Simulation summary

Calculations on C54 titanium disilicide (TiSi2) with r²SCAN, harmonic, at constant volume yield a harmonic heat capacity at 298 K by r2SCAN of 63.9 J/(mol K). Experimentally, TiSi2 (Fddd) has a heat capacity of 65.5 J/(mol K) (298.15 K).
With r²SCAN, harmonic, at constant volume, we obtain for NbSi [No. 63] a harmonic heat capacity at 298 K by r2SCAN of 42.8 J/(mol K).
With r²SCAN, harmonic, at constant volume, we obtain for Sc₂Au [No. 62] a harmonic heat capacity at 298 K by r2SCAN of 71.1 J/(mol K).
Calculations on CaThGe₃O₉ [No. 148] with r²SCAN, harmonic, at constant volume yield a harmonic heat capacity at 298 K by r2SCAN of 258 J/(mol K).
With r²SCAN, harmonic, at constant volume, we obtain for Ba₁₂Hf₆Zr₅TiO₃₆ [No. 47] a harmonic heat capacity at 298 K by r2SCAN of 1248 J/(mol K).
Calculations on scheelite dysprosium orthovanadate (DyVO4) with r²SCAN, harmonic, at constant volume yield a harmonic heat capacity at 298 K by r2SCAN of 110.4 J/(mol K).
With r²SCAN, harmonic, at constant volume, we obtain for FeSi-type osmium monosilicide (OsSi) [No. 198] a harmonic heat capacity at 298 K by r2SCAN of 43.0 J/(mol K).
Calculations on Al2SiO5 [Imm2] with r²SCAN, harmonic, at constant volume yield a harmonic heat capacity at 298 K by r2SCAN of 121.6 J/(mol K). In experiments on Al2SiO5 (Pnma), the heat capacity is 123.7 J/(mol K) (298.15 K, evaluated compilation).
Calculations on LiBiS2 [R-3m] with r²SCAN, harmonic, at constant volume yield a harmonic heat capacity at 298 K by r2SCAN of 94.4 J/(mol K).
Calculations on L21 Co₂FeGa with r²SCAN, harmonic, at constant volume yield a harmonic heat capacity at 298 K by r2SCAN of 90.8 J/(mol K).
With r²SCAN, harmonic, at constant volume, we obtain for barium yttrium oxide (BaY2O4) [No. 62] (element: Ba) a harmonic heat capacity at 298 K by r2SCAN of 147.7 J/(mol K).
Calculations on boron monophosphide (BP) [No. 186] with r²SCAN, harmonic, at constant volume yield a harmonic heat capacity at 298 K by r2SCAN of 28.8 J/(mol K). Experimentally, BP (cubic, F-43m) has a heat capacity of 29.6 J/(mol K).